Simulation summary

- alpha-AgNpO₅Se: r2SCAN+U volume 14.9 Å³ per atom [experiment: volume 14.72 Å³/atom (193 K, diffraction)]
- ZrCdBr₆ in P3̄1c: r2SCAN+rVV10 shifted to the HSE06 gap onset of direct absorption at 1 per μm 3.64 eV, calculated onset above band gap 0.02 eV, onset of direct absorption at 10 per μm 3.78 eV, direct absorption at 589 nm 0.00 per μm, efficiency of an ideal solar cell 0.5 μm thick by direct absorption 0.7 %
- SrAs2O6 in P-31m, at 300 K: r2SCAN lattice thermal conductivity 13 W/(m K), isotopically pure lattice thermal conductivity 13 W/(m K), lattice thermal conductivity in 100 nm grains 9.2 W/(m K), lattice thermal diffusivity 5.6 mm²/s, isochoric heat capacity 2.33 MJ/(m³ K), heat capacity weighted anharmonic linewidth percent of frequency 0.97
- anhydrite II (CaSO₄), electrons: r2SCAN + SOC Seebeck coefficient at 900 K (doping 1e+18 per cm³) -556 μV/K, Seebeck coefficient at 900 K (doping 1e+19 per cm³) -359 μV/K, Seebeck coefficient at 900 K (doping 1e+20 per cm³) -175 μV/K, Seebeck coefficient at 900 K (doping 1e+21 per cm³) -70 μV/K
- InSc₃Se₆ in Pna2₁: r2SCAN+rVV10 formation energy -1.57 eV per atom
- CuLaS₂(001) surface in P2₁/c, top layer half a plane of S, then Cu, from the bulk band edges: HSE06 surface ionization energy 5.51 eV
- GaInPt₂Ba in P4/nmm: r2SCAN resistivity times mean free path along worst axis 30.1 ×10⁻¹⁶ Ω m²
- La₄O₂Se₃ in C2/m: HSE06 calculated band gap 0.00 eV
- ZnNi₃Zr₂ in P6₃/mmc: r2SCAN unscreened plasma energy of free electrons 3.27 eV, least unscreened plasma energy over polarisations 3.11 eV, lowest plasmon 15.49 eV, plasmonic quality −ε1/ε2 at 633 nm 0.18, sunlight absorbed by an opaque piece 35 %, daylight through a 10 nm film 17 %
- Ni₂GeSi in Pmc2₁: MACE-MPA-0 (machine-learned potential) lowest optical phonon at the zone centre (negative if imaginary) 121.3 cm⁻¹
- InAu₂Sb in Pm: r2SCAN elastic constant (C46) -2.9 GPa
- Cu2InGaTeS3 in P1: HSE06 calculated least direct gap 1.39 eV
- Sn₄PdNiCa₂ in Amm2, 119Sn Mössbauer spectrum: r2SCAN mean isomer shift against CaSnO3 or SnO2 2.06 mm/s
- Li2MgMnF6 in R3: r2SCAN+U electrons per atom (filled shells, Mn 3d) 5.1, band centre from the valence band top (filled shells, Mn 3d) -1.56 eV, electrons per atom (filled shells, F 2p) 5.8, band centre from the valence band top (filled shells, F 2p) -4.13 eV
- C₁₁H₁₀N₂ in P1̄: r2SCAN+rVV10 bulk modulus 12 GPa
- Zn4Se3S in P-43m: r2SCAN band edge's slope at 300 K (conduction edge at a fixed lattice) -0.18 meV/K, band edge's zero point shift (conduction edge at a fixed lattice) -31 meV, band edge's shift at 300 K (conduction edge at a fixed lattice) -71 meV
- Bi₂PtSr₆ in P6̄2m: r2SCAN+rVV10 mean Bader charge (Sr) 1.23 e, mean Bader charge (Pt) -3.10 e, mean Bader charge (Bi) -2.13 e
- Sc₂Cu₂Ge₄O₁₃ in P2₁/m: r2SCAN+U energy above hull 8 meV/atom, density 4.52 g/cm³
- RbTbO2 in R-3m: derived from HSE06 under pressure (with r2SCAN+rVV10's cells and pressures) (remark: 4f levels left out) size of the slope of the HSE06 band gap with the logarithm of the volume 0.85 eV
- AlB2-type TiB₂ in P6/mmm: revPBE+D3 volume 8.1 Å³ per atom [experiment: volume 8.59 Å³/atom (diffraction)]
- TiZrSi₂ in Amm2: MS-PBEl calculated band gap 0.00 eV
- ZrCu₂Ge in Cmcm: r2SCAN resistivity times mean free path along worst axis 24.4 ×10⁻¹⁶ Ω m²
- RuB in Immm: HSE06 calculated band gap 0.00 eV
- Al₂Ru₃Sc in Cmmm: r2SCAN bulk modulus 183 GPa